Computed values

r2SCAN + SOC run on In1 O4 Rb2 Sc1 in P-3m1 finished: SOC-corrected r2SCAN band gap = 3.30 eV
r2SCAN run on IrPtGa3 in Pnc2 finished: total magnetic moment per atom = 0.00 Bohr magnetons per atom
r2SCAN + SOC run on Ag3 Cu3 P2 S8 in P1, free holes finished: (S²σ/τ)_max at T = 300 K = 5.1 ×10¹⁰ W/(m K² s), (S²σ/τ)_max at T = 600 K = 17 ×10¹⁰ W/(m K² s), (S²σ/τ)_max at T = 900 K = 27 ×10¹⁰ W/(m K² s)
r2SCAN+U run on Co1 F6 Mg1 in P-31c finished: pressure coefficient of the band gap dE_g/dP = -17.3 meV/GPa, calculated ∂E_g/∂(ln V) = 0.87 eV, calculated direct-gap volume deformation potential a_V = 0.89 eV, logarithmic volume derivative of the magnetic moment = 0.21, bulk modulus (K) = 50.0 GPa
r2SCAN run on Bi2 Fe1 La6 Ru1 in R3m finished: electronic density of states near the Fermi level (within about 0.4 eV) = 0.753 states/eV per atom, ω_max(Γ) of the simulation cell = 201.9 cm⁻¹
r2SCAN+rVV10 with HSE06 band edges run on Ba1 Bi4 Mg5 in P-3m1, vacant Ba site (VBa) finished: (-1/0) CTL above the VBM = 0.01 eV, (-1/0) CTL below the CBM = 0.58 eV, (-2/-1) CTL above the VBM = 0.03 eV, (-2/-1) CTL below the CBM = 0.56 eV
r2SCAN run on Al1 In1 Mg1 S4 in I-4 finished: magnitude of the In quadrupole coupling constant = 28.2 MHz, highest pure quadrupole resonance frequency of indium = 4.70 MHz, EFG tensor eigenvalue V_zz for Al = 0.40 ×10²¹ V/m², EFG asymmetry parameter η at the Al site = 0.00, magnitude of the Al quadrupole coupling constant = 1.42 MHz, highest pure quadrupole resonance frequency of aluminum = 0.425 MHz
r2SCAN+rVV10 run on Br6 Na3 Sc1 in P-31c, temp. 300 K finished: median phonon mean free path for heat conduction = 11 nm, median group velocity v_g of the heat carriers = 1.3 km/s, median relaxation time τ of the heat carriers = 9.0 ps
r2SCAN run on Si2N2O in Cmc21 finished: frequency of the lowest Γ-point optical mode (negative values denote imaginary frequencies) = 185.0 cm⁻¹, average high-frequency dielectric constant = 3.194, n_avg (long-wavelength limit, mean over directions) = 1.787 [experimental value: refractive index 1.855 (sinoite, at 589 nm, middle principal value)]
MACE-MPA-0 (machine-learned potential) run on ZrIrGe in P-62m finished: frequency of the lowest Γ-point optical mode (negative values denote imaginary frequencies) = 42.88 cm⁻¹
r2SCAN+rVV10 run on amorphous Al0.52Ca0.39Ge0.09O1.35 (remark: a learned potential made the glass) finished: mass density = 3.071 g/cm3, modulus of elasticity = 90.234 GPa, average cation coordination number = 4.791, average nearest-neighbor bond length = 2.056 Å, ΔE_form = -3.115 eV/atom
r2SCAN run on B2 Ga1 Pt9 Y3 in P-3m1 finished: electronic DOS at the Fermi energy = 0.14 per eV per atom
r2SCAN run on Rh1 V4 in I4/m finished: ρ = 7.732 g/cm3, ⟨d_NN⟩ = 2.561 Å, lattice parameter along the a axis = 6.642 Å, c-axis length = 2.986 Å, V-site bond length averaged over the 8 nearest neighbours = 2.569 Å
r2SCAN+U run on rutile CoF2 finished: phonon cut-off frequency ν_max = 528 cm⁻¹, frequency of the highest longitudinal optical (LO) mode at the Γ point = 523 cm⁻¹, first moment of the normalized phonon density of states = 270 cm⁻¹, equivalent Debye temperature for the first phonon frequency moment = 518 K, widest phononic band gap = 0 cm⁻¹, energy of zero-point lattice vibrations = 50.2 meV per atom [experimental value: Debye temperature 428 K (from elastic constants)]
r2SCAN run on Ba3SbO6 in P21/c finished: average volume per atom = 17.5 Å³ per atom
r2SCAN+rVV10 run on La2 Sb1 in P4/nmm finished: elastic stiffness C11 = 88.1 GPa, elastic stiffness C12 = 29.4 GPa, elastic stiffness C13 = 36.2 GPa, elastic stiffness C33 = 112 GPa, elastic stiffness C44 = 26.8 GPa, elastic stiffness C66 = 42.2 GPa
PBEsol run on TaO2 in I41/a finished: ω_max(Γ) of the simulation cell = 768.1 cm⁻¹
r2SCAN+rVV10 run on Bi2 Mg2 Yb1 in P-3m1 finished: barycentre of the filled part of the Bi 6p band referenced to the Fermi energy = -3.18 eV
r2SCAN run on Ag1 Al2 Au2 Cu2 in C2/m finished: EFG tensor eigenvalue V_zz for Cu = -1.75 ×10²¹ V/m², EFG asymmetry parameter η at the Cu site = 0.13, magnitude of the Cu quadrupole coupling constant = 9.33 MHz, highest pure quadrupole resonance frequency of copper = 4.68 MHz, EFG tensor eigenvalue V_zz for Ag = -5.40 ×10²¹ V/m²
r2SCAN run on Pd5 Pt1 in Cmmm finished: total magnetic moment per atom = 0.36 Bohr magnetons per atom
r2SCAN+rVV10 with HSE06 band edges run on Dy1 Se2 Tl1 in R-3m, substitutional Pb on the Tl site (PbTl) (remark: further charges may be stable; 4f levels left out) finished: (0/+1) CTL above the VBM = 1.21 eV, (0/+1) CTL below the CBM = 0.49 eV
r2SCAN run on MoRhIr6 in P-6m2 finished: Mo 4d orbital occupancy per atom = 5.1, barycentre of the filled part of the Mo 4d band referenced to the Fermi energy = -3.76 eV, Rh 4d orbital occupancy per atom = 8.1, barycentre of the filled part of the Rh 4d band referenced to the Fermi energy = -3.58 eV, Ir 5d orbital occupancy per atom = 7.8, barycentre of the filled part of the Ir 5d band referenced to the Fermi energy = -4.04 eV
r2SCAN+U run on (001) Ba1 Fe4 In1 O7 surface in P21, O termination above Fe, O and Fe finished: occupied surface-state energy relative to the VBM = 0.22 eV, mean tensile surface stress (τ_11 + τ_22)/2 = -0.7 N/m
r2SCAN with HSE06 band edges run on Ge4 Lu6 O17 in P2/c, substitutional F on the O site (FO), Wyckoff position 4g (0.49, 0.42, 0.61), chemical potential limit giving the lowest defect formation energy finished: formation energy at the VBM for charge state +1 = -2.61 eV, formation energy at the VBM for charge state 0 = 2.35 eV, formation energy at the VBM for charge state -1 = 5.97 eV
HSE06 run on NaPtO3 in R-3 finished: calculated E_g (one spin channel) = 3.77 eV
r2SCAN run on cubic Y2O3, Si–Si complex (SiY–SiY) (remark: the host may rearrange around Si_Y–Si_Y(+4)) finished: (+3/+4) CTL above the VBM = -0.28 eV
r2SCAN+rVV10 run on MgCd3Se4 in P-43m finished: K_0 = 53 GPa
r2SCAN run on Ca2Rh2Ga3 in C2/m finished: shortest Rh–Ga bond length = 2.49 Å, shortest Ca–Rh bond length = 2.89 Å
r2SCAN run on CaIn2TiO6 in R3 finished: electron effective mass m_n* (density of states) = 0.47 m₀, conduction-band effective DOS at 300 K = 8.2e+18 per cm³, E_CB2 − E_CB1 = 0.33 eV, hole mass = 5.4 m₀, density of states effective mass of holes = 20 m₀, hole effective density of states (Nv) at 300 K = 2.3e+21 per cm³
ensemble Monte Carlo (on r2SCAN's valleys corrected by HSE06, with an input set by hand) run on Be3 Se2 Te1 in Cmc21, bands: hse06, direction: fastest, kelvin: 300, field: 100, length: 50, height: 0.01 (remark: with an input chosen by hand) finished: electron peak velocity v_peak = 1.37 10⁷ cm/s, applied field needed to bring electrons to 90% of their highest drift velocity = 220 kV/cm, electron drift velocity v_d at E = 100 kV/cm = 0.97 10⁷ cm/s, average electron energy at 100 kV/cm = 0.073 eV, average electron transit velocity for the first 50 nm traveled in a 100 kV/cm field = 0.94 10⁷ cm/s, μ_e along the field (Monte Carlo) = 260 cm2/V·s
r2SCAN+rVV10 run on C13H15N2O5PS in P-1 finished: energy above the convex hull = 286 meV per atom, E_coh = 4.79 eV/atom, ρ = 1.57 g/cm3
r2SCAN with HSE06 band edges run on B2 Ba1 O6 Zr1 in R-3, vacant B site (VB), in the growth regime where the defect forms most readily finished: formation energy at the VBM for charge state +2 = 1.01 eV, formation energy at the VBM for charge state +1 = 2.04 eV, formation energy at the VBM for charge state 0 = 4.09 eV, formation energy at the VBM for charge state -1 = 6.22 eV, formation energy at the VBM for charge state -2 = 8.98 eV, formation energy at the VBM for charge state -3 = 11.39 eV